Computed values

Pt2FeGa (I4/mmm) | r2SCAN | logarithmic volume derivative of the magnetic moment: 0.35 | bulk modulus: 209 GPa
ScZr2Au (P4mm) | r2SCAN | logarithmic volume derivative of the magnetic moment: 0.53 | bulk modulus: 96.1 GPa
Fe4Co3 (R-3m) | r2SCAN | logarithmic volume derivative of the magnetic moment: 0.41 | bulk modulus: 198 GPa
Ba2Mn2S5 (P4/mmm) | r2SCAN | logarithmic volume derivative of the magnetic moment: 0.24 | bulk modulus: 51.0 GPa
Na2CuRhO4 (P2/m) | r2SCAN | logarithmic volume derivative of the magnetic moment: 0.03 | bulk modulus: 127 GPa
Ti3Ni2In3 (P-62m) | r2SCAN | logarithmic volume derivative of the magnetic moment: 2.27 | bulk modulus: 123 GPa
Hf6Co7Ga16 (Fm-3m) | r2SCAN | logarithmic volume derivative of the magnetic moment: 8.66 | bulk modulus: 132 GPa
HfCo6Al5 (Cmmm) | r2SCAN | logarithmic volume derivative of the magnetic moment: 2.61 | bulk modulus: 171 GPa
BaPd2F11 (I4/mcm) | r2SCAN | logarithmic volume derivative of the magnetic moment: 0.00 | bulk modulus: 39.3 GPa
MnCo4Al5 (P4/mmm) | r2SCAN | logarithmic volume derivative of the magnetic moment: 3.11 | bulk modulus: 148 GPa
NaCl-type gadolinium monosulfide | r2SCAN | logarithmic volume derivative of the magnetic moment: 0.05 | bulk modulus: 94.2 GPa [experiment: bulk modulus 120 GPa]
TaFeAs (Pnma) | r2SCAN | logarithmic volume derivative of the magnetic moment: 9.23
NiPdPt6 (P4/mmm) | r2SCAN | logarithmic volume derivative of the magnetic moment: 1.73 | bulk modulus: 249 GPa
CuCrTiSe4 (Imma) | r2SCAN | logarithmic volume derivative of the magnetic moment: 0.49 | bulk modulus: 80.1 GPa
Ti6Sb2S (P-62m) | r2SCAN | logarithmic volume derivative of the magnetic moment: 3.23 | bulk modulus: 131 GPa
Zr5Mn4Zn (P4/mmm) | r2SCAN | logarithmic volume derivative of the magnetic moment: 0.78 | bulk modulus: 88.4 GPa
Ti4CoIn3 (P4/mmm) | r2SCAN | logarithmic volume derivative of the magnetic moment: 3.30 | bulk modulus: 107 GPa
YScGa2 (Amm2) | r2SCAN | logarithmic volume derivative of the magnetic moment: 0.10 | bulk modulus: 75.8 GPa
Ti3MoCo2 (P4/mmm) | r2SCAN | logarithmic volume derivative of the magnetic moment: 2.38
CrFeB (Fmmm) | r2SCAN | logarithmic volume derivative of the magnetic moment: 2.15 | bulk modulus: 229 GPa
GdAuAl4Ge2 (R-3m) | r2SCAN | logarithmic volume derivative of the magnetic moment: 0.04 | bulk modulus: 91.0 GPa
Ba3Sr2Au2 (C2/m) | r2SCAN | logarithmic volume derivative of the magnetic moment: -0.42
Y12Co6Si (Im-3) | r2SCAN | logarithmic volume derivative of the magnetic moment: 2.83 | bulk modulus: 55.6 GPa
WNi4Pt (F-43m) | r2SCAN | logarithmic volume derivative of the magnetic moment: 3.63 | bulk modulus: 275 GPa
LaSc5 (Cm) | r2SCAN | logarithmic volume derivative of the magnetic moment: 1.65 | bulk modulus: 46.5 GPa
Ti4W (P21/m) | r2SCAN | logarithmic volume derivative of the magnetic moment: 4.67 | bulk modulus: 129 GPa
MgFe4Rh5 (P4/mmm) | r2SCAN | logarithmic volume derivative of the magnetic moment: 0.25 | bulk modulus: 187 GPa
ScMn6P4 (P-6m2) | r2SCAN | logarithmic volume derivative of the magnetic moment: 1.35 | bulk modulus: 118 GPa
MnPd2As (Fm-3m) | r2SCAN | logarithmic volume derivative of the magnetic moment: 0.28 | bulk modulus: 140 GPa
NiTeSe2 (R-3m) | r2SCAN | logarithmic volume derivative of the magnetic moment: 1.55 | bulk modulus: 67.2 GPa
NiRu2Pt8 (C2/m) | r2SCAN | logarithmic volume derivative of the magnetic moment: 4.63 | bulk modulus: 260 GPa
LiCo2P3O10 (P21/m) | r²SCAN+U | logarithmic volume derivative of the magnetic moment: 0.00 | bulk modulus: 112 GPa